Simulation summary

At the HSE level, Pb3SiO5 (I4/mcm) (at the lattice parameters of Ba3SiO5) shows a theoretical smallest direct gap of 2.831 eV.

At the HSE level, CsZnTlF4 (cesium zinc thallium fluoride) (I4mm) shows a theoretical smallest direct gap of 5.738 eV.

According to r²SCAN, Li2MgSnS4 (lithium magnesium tin sulfide) (P2/m) (at the lattice parameters of Li2MgSnSe4) has a theoretical smallest direct gap of 1.257 eV.

According to HSE, K3Au2Br5 (potassium gold bromide) (I4/mmm) has a theoretical smallest direct gap of 2.312 eV.

At the MVS level, InGa3N4 (Amm2) (-2% biaxial strain in the (001) plane) shows a theoretical smallest direct gap of 1.530 eV. In the lab, InGa3N4 (alloy, P63mc) shows a band gap of 2.55 eV (film, 105 nm, 295 K, optical transmission).

At the r2SCAN0 level, SrMg2Sb2O8 (R-3) shows a theoretical smallest direct gap of 4.993 eV.

According to HSE, Cd3MgS2Te2 (Pmm2) (biaxial ε_∥ = -0.8%, (100) plane) has a theoretical smallest direct gap of 1.665 eV.

At the HSE level, Ga2AlBN4 (P-42m) shows a theoretical smallest direct gap of 4.275 eV.

At the HSE level, HgZn4SSe4 (R3m) (biaxial ε_∥ = +0.5%, (10-10) plane) shows a theoretical smallest direct gap of 1.140 eV, an energy relative to the unstrained cell of 0.394 meV/atom and a mean in-plane stress, positive in tension of 0.532 GPa.

According to r2SCAN+D4, neon (Ne) (P63/mmc) has a theoretical smallest direct gap of 13.33 eV. Measurements on Ne (Fm-3m) find a band gap of 21.7 eV (exciton series limit in absorption and reflection).

At the sX-LDA level, 1T-titanium disulfide (uniaxial [0001] strain of -2%) shows a theoretical smallest direct gap of 1.014 eV.

According to HSE, distrontium germanide (Sr2Ge) (Fm-3m) has a theoretical smallest direct gap of 0.766 eV.

According to HSE, K2BaTa2O7 (potassium barium tantalum oxide) (I4/mmm) (at the lattice parameters of K2SrTa2O7) has a theoretical smallest direct gap of 3.945 eV and a hole mass (harmonic mean over directions) of 1.549 m_e.

According to PBEsol+D3(BJ), PbH3BCl5NSi (P21/m) has a theoretical smallest direct gap of 4.523 eV.

According to GW (G₀W₀@PBEsol), K2TiCl2I4 (C2/m) has a theoretical smallest direct gap of 2.567 eV.

At the TASK level, ordered Ba0.25Sr0.75O (Pm-3m) (biaxial ε_∥ = +2%, (001) plane) shows a theoretical smallest direct gap of 3.803 eV.